Computed values

At the DFT (r2SCAN) level, orthorhombic LaAsS in Pnma shows a Cv (T = 50 K) of 22.2 J/(mol K), a Cv (T = 100 K) of 48.9 J/(mol K), a Cv (T = 200 K) of 66.3 J/(mol K), a Cv (T = 298 K) of 70.8 J/(mol K), a Cv (T = 600 K) of 73.8 J/(mol K) and a Cv (T = 1000 K) of 74.4 J/(mol K).
According to DFT (r2SCAN), orthorhombic SrAl2SiO3N2 in P2_12_12_1 has a Cv (T = 50 K) of 20.7 J/(mol K), a Cv (T = 100 K) of 54.9 J/(mol K), a Cv (T = 200 K) of 108.9 J/(mol K), a Cv (T = 298 K) of 145.8 J/(mol K), a Cv (T = 600 K) of 196.2 J/(mol K) and a Cv (T = 1000 K) of 213.3 J/(mol K).
At the r²SCAN+rVV10 level, monoclinic Pt2SnS6 in C2/m shows a Cv (T = 50 K) of 36.9 J/(mol K), a Cv (T = 100 K) of 96.3 J/(mol K), a Cv (T = 200 K) of 171.9 J/(mol K), a Cv (T = 298 K) of 198.0 J/(mol K), a Cv (T = 600 K) of 217.8 J/(mol K) and a Cv (T = 1000 K) of 222.3 J/(mol K).
At the DFT (r2SCAN) level, MgTiNi2Sb2 in I-42d shows a Cv (T = 50 K) of 28.2 J/(mol K), a Cv (T = 100 K) of 81.6 J/(mol K), a Cv (T = 200 K) of 126.0 J/(mol K), a Cv (T = 298 K) of 138.0 J/(mol K), a Cv (T = 600 K) of 146.4 J/(mol K) and a Cv (T = 1000 K) of 148.8 J/(mol K).
According to DFT (r2SCAN), DyMoO4F in P21/c has a Cv (T = 50 K) of 26.6 J/(mol K), a Cv (T = 100 K) of 65.1 J/(mol K), a Cv (T = 200 K) of 110.6 J/(mol K), a Cv (T = 298 K) of 133.7 J/(mol K), a Cv (T = 600 K) of 160.3 J/(mol K) and a Cv (T = 1000 K) of 168.7 J/(mol K).
At the DFT (r2SCAN) level, D022 titanium trialuminide (TiAl3) shows a Cv (T = 50 K) of 6.8 J/(mol K), a Cv (T = 100 K) of 36.4 J/(mol K), a Cv (T = 200 K) of 74.0 J/(mol K), a Cv (T = 298 K) of 86.8 J/(mol K), a Cv (T = 600 K) of 96.4 J/(mol K) and a Cv (T = 1000 K) of 98.4 J/(mol K). Measurements on it find a heat capacity of 90.48 J/(mol K) (powder, 298.15 K, adiabatic calorimetry).
At the DFT (r2SCAN) level, triclinic Cs2Sb3O(PO4)3 in P-1 shows a Cv (T = 50 K) of 116 J/(mol K), a Cv (T = 100 K) of 200 J/(mol K), a Cv (T = 200 K) of 304 J/(mol K), a Cv (T = 298 K) of 372 J/(mol K), a Cv (T = 600 K) of 466 J/(mol K) and a Cv (T = 1000 K) of 500 J/(mol K).
According to DFT (r2SCAN), monoclinic HoMoO4F in P2_1/c has a Cv (T = 50 K) of 25.9 J/(mol K), a Cv (T = 100 K) of 64.4 J/(mol K), a Cv (T = 200 K) of 110.6 J/(mol K), a Cv (T = 298 K) of 133.0 J/(mol K), a Cv (T = 600 K) of 160.3 J/(mol K) and a Cv (T = 1000 K) of 168.7 J/(mol K).
At the DFT (r2SCAN) level, monoclinic Fe6Ge5 in C2/m shows a Cv (T = 50 K) of 63 J/(mol K), a Cv (T = 100 K) of 162 J/(mol K), a Cv (T = 200 K) of 235 J/(mol K), a Cv (T = 298 K) of 255 J/(mol K), a Cv (T = 600 K) of 270 J/(mol K) and a Cv (T = 1000 K) of 273 J/(mol K).
According to DFT (r2SCAN), monoclinic BaGe2F6 in C2/c has a Cv (T = 50 K) of 67.5 J/(mol K), a Cv (T = 100 K) of 121.5 J/(mol K), a Cv (T = 200 K) of 175.5 J/(mol K), a Cv (T = 298 K) of 197.1 J/(mol K), a Cv (T = 600 K) of 216.9 J/(mol K) and a Cv (T = 1000 K) of 221.4 J/(mol K).
According to DFT (r2SCAN), monoclinic SrTaF7 in P2_1/m has a Cv (T = 50 K) of 44.1 J/(mol K), a Cv (T = 100 K) of 93.6 J/(mol K), a Cv (T = 200 K) of 155.7 J/(mol K), a Cv (T = 298 K) of 185.4 J/(mol K), a Cv (T = 600 K) of 213.3 J/(mol K) and a Cv (T = 1000 K) of 220.5 J/(mol K).
At the DFT (r2SCAN) level, Co21Ga2B6 in Fm-3m shows a Cv (T = 50 K) of 102 J/(mol K), a Cv (T = 100 K) of 310 J/(mol K), a Cv (T = 200 K) of 531 J/(mol K), a Cv (T = 298 K) of 618 J/(mol K), a Cv (T = 600 K) of 693 J/(mol K) and a Cv (T = 1000 K) of 713 J/(mol K).
At the DFT (r2SCAN) level, Y4Al2O9 in P21/c shows a Cv (T = 50 K) of 38 J/(mol K), a Cv (T = 100 K) of 111 J/(mol K), a Cv (T = 200 K) of 222 J/(mol K), a Cv (T = 298 K) of 280 J/(mol K), a Cv (T = 600 K) of 344 J/(mol K) and a Cv (T = 1000 K) of 362 J/(mol K).
At the DFT (r2SCAN) level, triclinic RbVO2(IO3)2 in P-1 shows a Cv (T = 50 K) of 66 J/(mol K), a Cv (T = 100 K) of 122 J/(mol K), a Cv (T = 200 K) of 191 J/(mol K), a Cv (T = 298 K) of 229 J/(mol K), a Cv (T = 600 K) of 275 J/(mol K) and a Cv (T = 1000 K) of 289 J/(mol K).
According to DFT (r2SCAN), orthorhombic SnB5O7F3 in Cmc2_1 has a Cv (T = 50 K) of 46 J/(mol K), a Cv (T = 100 K) of 93 J/(mol K), a Cv (T = 200 K) of 165 J/(mol K), a Cv (T = 298 K) of 222 J/(mol K), a Cv (T = 600 K) of 323 J/(mol K) and a Cv (T = 1000 K) of 366 J/(mol K).
According to r²SCAN+U, β-chromium orthophosphate (CrPO4) in Cmcm has a Cv (T = 50 K) of 5.4 J/(mol K), a Cv (T = 100 K) of 26.4 J/(mol K), a Cv (T = 200 K) of 67.2 J/(mol K), a Cv (T = 298 K) of 93.0 J/(mol K), a Cv (T = 600 K) of 128.4 J/(mol K) and a Cv (T = 1000 K) of 141.0 J/(mol K).
According to DFT (r2SCAN), tetragonal Pd5InP in P4/mmm has a Cv (T = 50 K) of 55.3 J/(mol K), a Cv (T = 100 K) of 116.2 J/(mol K), a Cv (T = 200 K) of 154.7 J/(mol K), a Cv (T = 298 K) of 165.2 J/(mol K), a Cv (T = 600 K) of 172.2 J/(mol K) and a Cv (T = 1000 K) of 173.6 J/(mol K).
According to r²SCAN+rVV10, double perovskite dicesium sodium yttrium hexachloride (Cs2NaYCl6) has a Cv (T = 50 K) of 123 J/(mol K), a Cv (T = 100 K) of 186 J/(mol K), a Cv (T = 200 K) of 228 J/(mol K), a Cv (T = 298 K) of 239 J/(mol K), a Cv (T = 600 K) of 247 J/(mol K) and a Cv (T = 1000 K) of 248 J/(mol K).
At the DFT (r2SCAN) level, Tb2Cu(SO4)2(OH)4 in P21/c shows a Cv (T = 50 K) of 57 J/(mol K), a Cv (T = 100 K) of 136 J/(mol K), a Cv (T = 200 K) of 248 J/(mol K), a Cv (T = 298 K) of 321 J/(mol K), a Cv (T = 600 K) of 424 J/(mol K) and a Cv (T = 1000 K) of 468 J/(mol K).
According to DFT (r2SCAN), tetragonal CuGaGeS4 in I-4 has a Cv (T = 50 K) of 39.2 J/(mol K), a Cv (T = 100 K) of 86.1 J/(mol K), a Cv (T = 200 K) of 137.2 J/(mol K), a Cv (T = 298 K) of 155.4 J/(mol K), a Cv (T = 600 K) of 169.4 J/(mol K) and a Cv (T = 1000 K) of 172.9 J/(mol K).
At the DFT (r2SCAN) level, monoclinic Ca2Si9B36C in Cm shows a Cv (T = 50 K) of 19 J/(mol K), a Cv (T = 100 K) of 120 J/(mol K), a Cv (T = 200 K) of 394 J/(mol K), a Cv (T = 298 K) of 638 J/(mol K), a Cv (T = 600 K) of 994 J/(mol K) and a Cv (T = 1000 K) of 1118 J/(mol K).
According to DFT (r2SCAN), rhombohedral Hf5Ga2C3 in R-3m has a Cv (T = 50 K) of 59 J/(mol K), a Cv (T = 100 K) of 125 J/(mol K), a Cv (T = 200 K) of 180 J/(mol K), a Cv (T = 298 K) of 207 J/(mol K), a Cv (T = 600 K) of 236 J/(mol K) and a Cv (T = 1000 K) of 244 J/(mol K).
At the DFT (r2SCAN) level, orthorhombic potassium aurate(III) (KAuO2) in Pmmm shows a Cv (T = 50 K) of 23.2 J/(mol K), a Cv (T = 100 K) of 46.0 J/(mol K), a Cv (T = 200 K) of 69.6 J/(mol K), a Cv (T = 298 K) of 82.0 J/(mol K), a Cv (T = 600 K) of 94.4 J/(mol K) and a Cv (T = 1000 K) of 97.6 J/(mol K).
According to DFT (r2SCAN), monoclinic Na2ZnGeO4 in Pc has a Cv (T = 50 K) of 28.0 J/(mol K), a Cv (T = 100 K) of 72.8 J/(mol K), a Cv (T = 200 K) of 128.8 J/(mol K), a Cv (T = 298 K) of 156.8 J/(mol K), a Cv (T = 600 K) of 185.6 J/(mol K) and a Cv (T = 1000 K) of 194.4 J/(mol K).